{"compound": "HgCu2SiTe4", "space_group": "Pmn21", "method": "r2SCAN meta-GGA", "theoretical density [g/cm³]": 6.416, "⟨d_NN⟩ [angstrom]": 2.586, "length of lattice vector a [angstrom]": 8.643, "unit-cell edge length b [angstrom]": 7.343, "c [angstrom]": 7.064, "⟨d⟩ from the Te site to its 4 NNs [angstrom]": 2.638, "experimental value": "HgCu2SiTe4 (stannite, I-42m): density 6.551 g/cm³ (300 K, X-ray)"}
{"compound": "IrGaLaO6", "space_group": "P-31c", "method": "r2SCAN meta-GGA", "convex hull distance ΔE_hull [meV per atom]": 11, "atomisation energy per atom [eV atom⁻¹]": 5.40, "theoretical density [g/cm³]": 6.91, "heat of formation with spin-orbit effects included [eV atom⁻¹]": -1.977}
{"compound": "trigonal hafnium disulfide (0001) covered by orthorhombic hafnium digermanide (010)", "method": "r²SCAN+rVV10", "shortest distance across the interface [angstrom]": 2.49, "potential step due to the interface dipole [eV]": -1.32}
{"compound": "ZrHfS2Te2", "space_group": "Cm", "system": "+2% biaxial strain parallel to (100)", "method": "HSE06+D3(BJ)", "V/N [Å³/atom]": 26}
{"compound": "B2 IrY", "space_group": "Pm-3m", "method": "MS2", "spin magnetic moment of Ir [Bohr magnetons]": 0.00}
{"compound": "AlAuZr4N2", "space_group": "P-6m2", "method": "r2SCAN meta-GGA", "real part of the dielectric constant at a wavelength of 633 nm": 0.77, "imaginary part of the dielectric function at 633 nm": 18}
{"compound": "La2ON", "space_group": "P-3m1", "method": "r2SCAN meta-GGA", "mean Bader effective charge Q_B of La [e]": 1.61, "mean Bader effective charge Q_B of O [e]": -1.44, "mean Bader effective charge Q_B of N [e]": -1.78}
{"compound": "Sc6P2SbAs3", "space_group": "Cm", "method": "PET-OMat-S (machine-learned potential)", "enthalpy of formation [eV atom⁻¹]": -1.3}
{"compound": "CuSmSrS3", "space_group": "Pnma", "method": "r2SCAN meta-GGA", "remark": "4f levels left out", "convex hull distance ΔE_hull [meV per atom]": 0.0, "theoretical density [g/cm³]": 4.88}
{"compound": "PtTa", "space_group": "Pmma", "system": "neutral Ta-site vacancy (V_Ta) (site 2 of 2), Ta-rich environment, 24 atoms per supercell", "method": "GAM", "remark": "doubtful: it includes the strain energy of another functional's geometry", "formation energy E_f [eV]": 2.9}
{"compound": "I-42d AgAlS2(110) on I-42d AgGaS2(110), fit 2", "method": "r²SCAN+rVV10 with HSE06 band edges", "remark": "not checked against measurements", "valence band step from AgGaS2 to AgAlS2 [eV]": -0.32, "conduction band step from AgGaS2 to AgAlS2 [eV]": 0.61}
{"compound": "RuMnYC2", "space_group": "I-4m2", "method": "r2SCAN meta-GGA", "logarithmic volume derivative of the magnetic moment": 0.82, "bulk modulus (K) [GPa]": 155}
{"compound": "N", "space_group": "R-3c", "method": "r²SCAN+D4", "theoretical density [g/cm³]": 1.07, "signed distance to the hull of all other phases (positive above) [meV per atom]": -36, "experimental value": "N2 (solid, Pa-3): density 1.026 g/cm³ (solid, low temperature)"}
{"compound": "Sm2SiO4Se", "space_group": "Pbcm", "method": "r2SCAN meta-GGA", "root-mean-square displacement of Sm along one axis at 298 K [angstrom]": 0.075, "root-mean-square displacement of Si along one axis at 298 K [angstrom]": 0.061, "root-mean-square displacement of O along one axis at 298 K [angstrom]": 0.076, "root-mean-square displacement of Se along one axis at 298 K [angstrom]": 0.091}
{"compound": "hexagonal beryllium oxide (0001)A deposited on hexagonal zinc oxide (10-10)", "method": "r²SCAN+rVV10 with HSE06 band edges", "valence band step from ZnO to BeO [eV]": -0.983, "conduction band step from ZnO to BeO [eV]": 6.09}
{"compound": "RhPdZnSn", "space_group": "I-4m2", "method": "r2SCAN meta-GGA", "orbital-resolved DOS at E_F for Rh 4d (eV⁻¹ per Rh atom)": 0.55, "orbital-resolved DOS at E_F for Pd 4d (eV⁻¹ per Pd atom)": 0.25, "orbital-resolved DOS at E_F for Zn 3d (eV⁻¹ per Zn atom)": 0.007, "orbital-resolved DOS at E_F for Sn 5s (eV⁻¹ per Sn atom)": 0.049, "orbital-resolved DOS at E_F for Sn 5p (eV⁻¹ per Sn atom)": 0.42}
{"compound": "MnNa2Cl6", "space_group": "R-3", "method": "r²SCAN+U+rVV10", "modulus of elasticity in shear [GPa]": 10.4, "elastic modulus (E) [GPa]": 26.1, "transverse contraction ratio": 0.26, "theoretical density [g/cm³]": 2.55, "bulk modulus (K) [GPa]": 17.3, "elastic anisotropy index Aᵁ": 0.73}
{"compound": "C24H20N4O4", "space_group": "P-1", "method": "r²SCAN+rVV10", "calculated smallest direct band-gap energy E_g,dir [eV]": 2.45}
{"compound": "2H-WSe2", "space_group": "P63/mmc", "method": "HSE06 hybrid DFT", "calculated smallest direct gap [eV]": 1.935, "experimental value": "smallest direct gap 1.62 eV (300 K, piezoreflectance)"}
{"compound": "glassy Al0.72Ti0.19Mg0.09O1.55", "method": "r²SCAN+rVV10", "remark": "a learned potential made the glass; this method failed its lab check; its conductivities tend to be low", "thermal conductivity (Allen-Feldman, 100 K) [W/mK]": 0.553, "thermal conductivity (Allen-Feldman, 150 K) [W/mK]": 0.870, "thermal conductivity (Allen-Feldman, 200 K) [W/mK]": 1.11, "thermal conductivity (Allen-Feldman, 250 K) [W/mK]": 1.29, "thermal conductivity (Allen-Feldman, 400 K) [W/mK]": 1.58, "thermal conductivity (Allen-Feldman, 500 K) [W/mK]": 1.68}
{"compound": "Ni2VGe", "space_group": "P63/mmc", "system": "(10-12) surface", "method": "r2SCAN meta-GGA", "specific surface energy [J/m²]": 1.8}
{"compound": "(100)-oriented Pd2BaAs2 surface", "space_group": "P4/mmm", "system": "outermost layer BaPd, subsurface PdAs2", "method": "r2SCAN meta-GGA", "vacuum work function [eV]": 2.7}
{"compound": "KRhRuCl6", "space_group": "P312", "method": "r²SCAN+rVV10 shifted to the HSE06 gap", "calculated onset energy in excess of the band gap E_g [eV]": 0.07, "direct absorption edge (α = 10 μm⁻¹) [eV]": 2.11, "absorption coefficient at 589 nm from direct transitions [per μm]": 7.5, "ideal solar conversion efficiency of a 0.5 micron thick PV cell without phonon-assisted absorption [%]": 11.4}
{"compound": "VSO4F", "space_group": "P-1", "method": "r²SCAN+U", "effective valence band density of states (300 K) [per cm³]": 1e+20, "spacing between the uppermost valence band and the next one of like spin [eV]": 0.09, "energy distance to the opposite-spin VBM [eV]": 1.77}
{"compound": "TaSb3S8", "space_group": "R-3m", "system": "at a temperature of 300 K", "method": "r²SCAN+rVV10", "median speed of the phonons responsible for heat conduction along the easiest heat-flow direction [km s⁻¹]": 2.5, "τ_median of heat carriers along the axis of largest κ [ps]": 16}
{"compound": "chalcopyrite ZnSiAs2", "system": "Nb on the Zn site (Nb_Zn), 25% Nb substitution", "method": "r2SCAN meta-GGA", "length of lattice vector a [angstrom]": 5.648, "c [angstrom]": 11.04, "mean dopant–neighbour distance over the 4 closest atoms [angstrom]": 2.496, "relative variation of the volume per atom [%]": 2.594}
{"compound": "(001)-oriented In2PtCa surface", "space_group": "Cmcm", "system": "outermost layer In, subsurface CaPt", "method": "r2SCAN meta-GGA", "specific surface energy [J/m²]": 1.1}
{"compound": "NiAs-type MnSe", "space_group": "P63/mmc", "system": "at 300 K", "method": "r2SCAN meta-GGA", "lattice thermal conductivity along the a axis within a single 100 nm grain [W/mK]": 2.1, "b-axis κ_ph within one 100 nm crystallite [W/mK]": 2.1, "intragrain lattice thermal conductivity along c for a grain size of 100 nm [W/mK]": 2.6}
{"compound": "Zn9Cu4Y11", "space_group": "Cmmm", "method": "r2SCAN meta-GGA", "orbital-resolved DOS at E_F for Y 4d (eV⁻¹ per Y atom)": 0.99, "orbital-resolved DOS at E_F for Cu 3d (eV⁻¹ per Cu atom)": 0.068, "orbital-resolved DOS at E_F for Zn 3d (eV⁻¹ per Zn atom)": 0.012}
{"compound": "CaSe", "space_group": "R3m", "method": "r²SCAN+rVV10", "mean Bader atomic volume of calcium [Å³]": 14.1, "mean Bader atomic volume of selenium [Å³]": 38.1}
{"compound": "Mg2LaGe", "space_group": "P4/mmm", "method": "r2SCAN meta-GGA", "remark": "metallic, and in good metals electrons carry most of the heat", "bulk modulus divided by modulus of rigidity": 1.41, "longitudinal speed of sound [km s⁻¹]": 4.69, "shear sound velocity [km s⁻¹]": 2.83, "average sound velocity [km s⁻¹]": 3.13, "T_D [K]": 320, "κ_ph,min [W/mK]": 0.68}
{"compound": "TaZr2GaO8", "space_group": "P-1", "method": "r2SCAN meta-GGA", "bulk modulus [GPa]": 200}